Simulation summary

At the PET-MAD-S 1.6 (machine-learned potential) level, RuIrAgCu (No. 156) shows an elastic constant C44 of 52.45 GPa, a Poisson's ratio (Hill average) of 0.296, a longitudinal speed of sound in a polycrystal of 4.705 km/s, a transverse speed of sound in a polycrystal of 2.533 km/s and an elastic Debye temperature of 347.3 K.

According to HSE03, MgYAuPb (No. 216) ((001)-plane biaxial strain: +2%) (remark: doubtful: the step to a band edge, which was taken from another method's bands, may not hold here) has a calculated band gap of 0.0 eV.

According to G0W0 from r²SCAN, HfO(ClO$_{2}$)$_{2}$ (No. 24) has a least direct gap by G0W0 from r2SCAN of 5.49 eV and an excess of the least direct gap over the band gap by G0W0 from r2SCAN of 0.15 eV.

At the r²SCAN level, the (110) surface of D022 TiAl$_{3}$ (No. 139) shows a surface energy of 1.9 J/m².

According to GGA-PBE, half-Heusler HfNiSi (pressurized to 8 GPa) has a calculated smallest direct gap of 1.150 eV.

At the GGA-PBE level, rutile HfO$_{2}$ (No. 136) shows a magnetic moment of 0.0 μB per atom.

At the GGA-PBE level, TaTiC$_{2}$ (No. 123) (superlattice with a 1 + 1 repeat) shows a volume of 11 Å³ per atom.

According to r²SCAN+rVV10, PbS (Cmcm) has a density of 7.70 g/cm³, an energy above competing phases of 19 meV/atom and a cohesive energy of 3.74 eV/atom. Experimentally, PbS (Fm-3m) has a cohesive energy of 574.2 kJ/mol (298 K). Experimentally, PbS (galena, Fm-3m) has a density of 7.58 g/cm³ (298 K, approximate).

According to GGA-PBEsol, delafossite InCuO$_{2}$ has an elastic constant C44 of 17.82 GPa, a highest zone-centre vibration of the computed cell of 656.0 cm⁻¹, a Poisson's ratio (Hill average) of 0.374, a longitudinal speed of sound in a polycrystal of 5.362 km/s, a transverse speed of sound in a polycrystal of 2.403 km/s and an elastic Debye temperature of 337.4 K.

According to GGA-PBEsol, LaRh$_{2}$InSn (No. 107) has a formation energy of -0.6 eV per atom.

According to GGA-PBEsol, TaNbMoC2 (R3m) (remark: without LO-TO splitting) has a highest zone-center phonon of 646 cm⁻¹.

According to GGA-PBEsol, rock-salt LiBr (No. 225) has a Poisson's ratio (Hill average) of 0.230, a longitudinal speed of sound in a polycrystal of 3.861 km/s, a transverse speed of sound in a polycrystal of 2.287 km/s and an elastic Debye temperature of 278.8 K. Experiment gives LiBr (Fm-3m) a Poisson's ratio of 0.253 (rock salt, 295 K, Hill average of single-crystal elastic constants, ultrasonic pulse), a longitudinal speed of sound of 3.62 km/s (at 298 K), a transverse speed of sound of 2.07 km/s (at 298 K) and a Debye temperature of 249 K (NaCl structure, 298 K, from elastic constants).

According to r²SCAN, Cs2MgMn4Sb4 (Amm2) has a density of 4.82 g/cm³, an energy above competing phases of 18 meV/atom, a cohesive energy of 2.80 eV/atom and a states at Fermi level of 0.03 per eV per atom.

According to r²SCAN, Tl3MoO3F3 (R3) has a volume of 18 Å³ per atom.

At the r²SCAN+rVV10 with independent particles and HSE06's gap, at 589 nm level, LaOBr3 (Cmc21) shows a birefringence at 589 nm, if that lies below the direct gap of 0.713 and a refractive index at 589 nm, if that lies below the direct gap of 2.16.

According to r²SCAN, Pd$_{3}$HgSn$_{8}$ (No. 221) has a magnetic moment of 0.0 μB per atom.